Simulation summary

r2SCAN meta-GGA run on L10 IrNb finished: bulk resistivity times mean free path along the axis where the product is largest = 6.23 ×10⁻¹⁶ Ω m²
r²SCAN shifted to the HSE06 gap run on K2IrH2F8 (space group P21/c) finished: refractive index n (λ → ∞) = 1.48, high-frequency dielectric constant = 2.20, n at 589 nm = 1.50, birefringence Δn at long wavelengths = 0.052, birefringence (λ = 589 nm) = 0.069, direct optical absorption onset E_onset at 1 μm⁻¹ = 2.48 eV
r²SCAN+rVV10 run on tantalum diselenide (TaSe₂) (space group R3̄m) finished: unscreened Drude plasma frequency ħω_p = 4.37 eV, lowest bare plasma energy over all polarisations = 1.69 eV, lowest bulk plasmon energy = 20.70 eV, plasmonic figure of merit −ε′/ε″ at 633 nm = 0.20, solar absorptivity of the opaque material = 54 %; vs measured: TaSe2 (P63/mmc): plasma energy = 0.746 eV (along c, from the spectral weight below 2,000 cm⁻¹, by infrared reflectivity, on a single crystal)
GLLB-SC run on epsilon-indium sulfide, +1.5% uniaxial strain along [0001] finished: hole effective mass mh* harmonically averaged over directions = 0.746 m_0
SCAN run on YTi2Rh3 (space group P4/mmm), on the lattice of YHf2Rh3 (remark: doubtful) finished: D(E) averaged from about 0.2 eV below to about 0.2 eV above EF = 0.657 states/eV per atom
r²SCAN+U run on BaMn(SO4)2 (space group P321) finished: effective valence band density of states (300 K) = 1.7e+21 cm⁻³, splitting between the top valence band and the next same-spin band = 0.00 eV, separation of the valence-band edges of the two spin channels = 0.90 eV
r2SCAN meta-GGA run on SnZnTi (space group Amm2) finished: mean imaginary part of the interband dielectric function from 800 to 2500 nm = 33
r²SCAN+U run on rhombohedral iron(III) fluoride (space group R3̄c) finished: Fe RMS displacement per axis at 0 K = 0.040 Å, F RMS displacement per axis at 0 K = 0.065 Å
MACE-MPA-0 (machine-learned potential) run on NiCoLaAs₂ (space group I4̄m2) finished: elastic stiffness coefficient c44 = 51.15 GPa, polycrystalline Poisson's ratio ν (Hill average) = 0.306, vL (polycrystal) = 4.533 km s⁻¹, isotropic aggregate VS = 2.398 km s⁻¹, θD^el = 308.5 K
r²SCAN with HSE06 band edges run on Tm₄O₇BCl (space group P2₁/c), H interstitial (Hᵢ), in the growth that favours it most finished: defect formation energy ΔHD,q (q = +1, EF = EV) = -1.57 eV, defect formation energy ΔHD,q (q = -1, EF = EV) = 5.63 eV
r²SCAN + spin-orbit coupling run on Cd₄KAs₃ (space group R3̄m) (remark: The undoped crystal's own electrons and holes change the coefficient by 10 μV/K or more up to 10¹⁹ per cm³ at 300 K, up to 10²⁰ at 600 K and up to 10²⁰ at 900 K, and the second set's often at heavier doping and lower temperature too. Those values, of which some even have their sign reversed, hang on the gap, and on giving electrons and holes the same relaxation time. r2SCAN usually makes a gap too narrow) finished: σaa/τ at zero doping and T = 300 K = 1.7 ×10¹⁸ per Ω m s, σaa/τ at zero doping and T = 600 K = 5.3 ×10¹⁸ per Ω m s, σaa/τ at zero doping and T = 900 K = 9.2 ×10¹⁸ per Ω m s, σc/τ (undoped, 300 K) = 0.14 ×10¹⁸ per Ω m s, σc/τ (undoped, 600 K) = 0.30 ×10¹⁸ per Ω m s, σc/τ (undoped, 900 K) = 0.46 ×10¹⁸ per Ω m s
r2SCAN meta-GGA run on GaZn₂SbO₆ (space group R3) finished: vibrational free energy at 50 K = 67 meV/atom, vibrational free energy at 100 K = 65 meV/atom, vibrational free energy at 200 K = 57 meV/atom, vibrational free energy at 298 K = 41 meV/atom, vibrational free energy at 600 K = -44 meV/atom, vibrational free energy at 1000 K = -211 meV/atom
r²SCAN+rVV10 run on La₃Se₂S (space group Immm) finished: bulk modulus B0 = 79 GPa
r²SCAN + spin-orbit coupling run on TiPtO₄ (space group I4₁md) (remark: The undoped crystal's own electrons and holes change the coefficient by 10 μV/K or more up to 10¹⁹ per cm³ at 900 K, and the second set's often at heavier doping and lower temperature too. Those values hang on the gap, and on giving electrons and holes the same relaxation time. r2SCAN usually makes a gap too narrow. HSE06 gives these bands a gap of 2.34 eV) finished: Seebeck coefficient at zero doping and T = 600 K = -282 μV/K, Seebeck coefficient at zero doping and T = 900 K = -231 μV/K
DFT (PBEsol) run on AlPd₆V(112) surface (space group P4/mmm) finished: work function φ = 4.99 eV
DD-RSH-CAM run on ordered Mg₀.₂₅Cd₀.₇₅Te (space group I4̄2m), Te vacancy (V_{Te}) finished: (+2/0) CTL above the VBM = 1.31 eV, (+2/0) CTL below the CBM = 1.17 eV